Computed values

Formula; Space group; Case; measured; Method; Remark; Result
orthorhombic barium copper tin selenide (BaCu₂SnSe₄); Ama2, #40; -; -; r2SCAN; -; "refractive indices for light polarised (along a) 2.974; refractive indices for light polarised (along b) 2.761; refractive indices for light polarised (along c) 3.080"
monoclinic Fe₂IrPt₈ intermetallic; C2/m, #12; -; -; r2SCAN; -; "states at the Fermi level per eV per atom of its element (Fe 3d) 0.59; states at the Fermi level per eV per atom of its element (Ir 5d) 1.65; states at the Fermi level per eV per atom of its element (Pt 5d) 0.78"
triclinic NpBrCl₄; P1̄, #2; -; -; r2SCAN+rVV10 shifted to the HSE06 gap; -; "refractive index at 589 nm (at 59° from b) 2.13; refractive index at 589 nm (at 34° from c) 2.52; refractive index at 589 nm (at 28° from a) 2.59"
triclinic MnSb₄O₁₂; P1, #1; -; -; HSE06; -; calculated band gap 2.99 eV
hexagonal ytterbium magnesium hydride (Yb₄Mg₃H₁₄); P6̄2m, #189; -; -; r2SCAN; -; "electron mass (in the ab plane) 1.3 m_e; electron mass (along c) 0.58 m_e"
CuGaHfSe3; Cmcm; -; -; r2SCAN shifted to the HSE06 gap; -; "calculated onset above band gap 0.16 eV; onset of direct absorption at 10 per μm 2.42 eV; direct absorption at 589 nm 6.2 per μm; efficiency of an ideal solar cell 0.5 μm thick by direct absorption 28.0 %"
tetragonal scandium ruthenium tin boride (Sc₂Ru₅SnB₂); P4/mbm, #127; -; -; r2SCAN; -; "electrons per atom (filled shells, Sc 3d) 1.7; band centre from the Fermi level (filled shells, Sc 3d) -2.06 eV; electrons per atom (filled shells, Ru 4d) 7.4; band centre from the Fermi level (filled shells, Ru 4d) -2.30 eV; electrons per atom (filled shells, Sn 5s) 1.2; band centre from the Fermi level (filled shells, Sn 5s) -8.42 eV"
Ba2Ag2SbP; P-6m2; -; -; HSE06 + spin-orbit coupling; -; "undoped Seebeck coefficient (300 K) 219 μV/K; undoped Seebeck coefficient (600 K) 89 μV/K; undoped Seebeck coefficient (900 K) 57 μV/K"
monoclinic RbCdInBi₂ intermetallic; P2₁/m, #11; (111̄) facet; -; r2SCAN+rVV10; -; surface energy 0.33 J/m2
orthorhombic CoNiPt₁₄ intermetallic; Amm2, #38; -; -; r2SCAN; -; calculated band gap with spin-orbit coupling 0.00 eV
Ga3PAs2; I-4m2; -; -; LDA; -; lowest optical phonon at the zone centre (negative if imaginary) 72.14 cm⁻¹
monoclinic Ca₃Ni₄In₂ intermetallic; C2/m, #12; -; -; r2SCAN; -; "shear modulus 23.6 GPa; Young's modulus 63.4 GPa; Poisson ratio 0.34; density 5.30 g/cm³; hydrostatic bulk modulus 64.1 GPa; universal anisotropy index 0.79"
monoclinic strontium chromium niobium oxide (Sr₂CrNbO₆); C2/m, #12; -; -; CAM-B3LYP; not the ground state; lowest optical phonon at the zone centre (negative if imaginary) 29.01 cm⁻¹
hexagonal ScNi₅ intermetallic; P6/mmm, #191; -; -; r2SCAN; -; "magnetisation 0.30 T; spin polarisation at Fermi level -51 %"
rhombohedral lanthanum sulfide (La₂S₃); R3̄c, #167; -; -; PBEsol; -; lowest optical phonon at the zone centre (negative if imaginary) 67.92 cm⁻¹
non-crystalline Hf-Zr-O (cation ratio Hf:Zr = 78:22); -; -; -; r2SCAN+rVV10; a learned potential made the glass; "electronic dielectric constant 4.48; static dielectric constant 20.6"
orthorhombic scandium neptunium oxide (ScNpO₄); Cmmm, #65; -; -; r2SCAN; -; sizes of spin moments (with spin-orbit coupling, Np) 1.65 μB
Cs2KTlCl6; Fm-3m; -; -; r2SCAN+rVV10; -; mean electron effective mass 0.64 m_e
BeSnP2; I-42d; Sn on Be's site, in the growth that favours it most; -; r2SCAN with HSE06 band edges; further charges may be stable; "formation energy with Fermi level at valence band top (charge +2) -0.55 eV; formation energy with Fermi level at valence band top (charge +1) 0.95 eV; formation energy with Fermi level at valence band top (charge 0) 2.56 eV"
monoclinic Zr₃CTe₃; P2₁/m, #11; -; -; r2SCAN; -; "field gradient Vzz (C) -0.63 ×10²¹ V/m²; field gradient's asymmetry (C) 0.14"
Ba2PtAg3; Fmmm; -; -; r2SCAN; -; "colour CIELAB (L*) 73; colour CIELAB (a*) -1; colour CIELAB (b*) 4; colour CIELAB (C*) 4"
H4Si9O16; I-4; -; -; r2SCAN+rVV10; -; bulk modulus 5 GPa
monoclinic calcium manganese aluminum germanide (CaMn₆AlGe₅); Cm, #8; -; -; r2SCAN; -; "quadrupole coupling size (Al) 7.05 MHz; highest NQR line (Al) 2.10 MHz"
triclinic Sn₃PO₄F₃; P1, #1; on the lattice of Ge3PO4F3; unstrained Sn3PO4F3 (R3): highest zone-centre phonon 1058 cm⁻¹ (powder, FTIR absorption in KBr); r2SCAN; without LO-TO splitting; highest zone-center phonon frequency 1064 cm-1
PbSiO3; Pm-3m; -4.5% biaxial strain in the (001) plane; -; rMS-RPBEl; -; "energy relative to the unstrained cell 38.08 meV/atom; mean in-plane stress, positive in tension -14.06 GPa"
trigonal BaAs₂O₆; P3̄1m, #162; CB electrons; -; r2SCAN + spin-orbit coupling; -; "Seebeck coefficient at 300 K (doping 1e+18 per cm³) -400 μV/K; Seebeck coefficient at 300 K (doping 1e+19 per cm³) -210 μV/K; Seebeck coefficient at 300 K (doping 1e+20 per cm³) -68 μV/K"
tetragonal nickel tin phosphide (Ni₇SnP₂); I4/mmm, #139; -; -; r2SCAN; -; "states at the Fermi level per eV per atom of its element (Ni 3d) 0.62; states at the Fermi level per eV per atom of its element (Sn 5s) 0.039; states at the Fermi level per eV per atom of its element (Sn 5p) 0.28; states at the Fermi level per eV per atom of its element (P 3p) 0.35"
trigonal SrEuZn₂O₂S₂; P3m1, #156; -; -; r2SCAN; -; "mean Bader basin volume (Sr) 17.8 Å³; mean Bader basin volume (Eu) 19.3 Å³; mean Bader basin volume (Zn) 13.0 Å³; mean Bader basin volume (O) 16.6 Å³; mean Bader basin volume (S) 27.5 Å³"
monoclinic BaLaTeS; C2/m, #12; -; -; r2SCAN; -; "density 5.450 g/cm³; mean distance to the nearest neighbour 3.128 Å; lattice constant a 15.31 Å; lattice constant b 4.492 Å; lattice constant c 7.842 Å; β of the conventional cell 99.94 °"
rhombohedral RbTl(SO₄)₂; R32, #155; -; -; r2SCAN; -; "gap slope with pressure 30.9 meV/GPa; calculated gap slope with log volume -0.73 eV; calculated least direct gap slope with log volume -0.76 eV; hydrostatic bulk modulus 23.7 GPa"
trigonal Bi₂O₂S; P3̄m1, #164; -; -; r2SCAN shifted to the HSE06 gap; -; "calculated onset above band gap 0.46 eV; onset of direct absorption at 10 per μm 3.09 eV; direct absorption at 589 nm 0.00 per μm; efficiency of an ideal solar cell 0.5 μm thick by direct absorption 5.3 %"
tetragonal sodium mercury tin selenide (Na₂HgSnSe₄); I4̄, #82; -; -; r2SCAN+rVV10; -; mean electron effective mass 0.25 m_e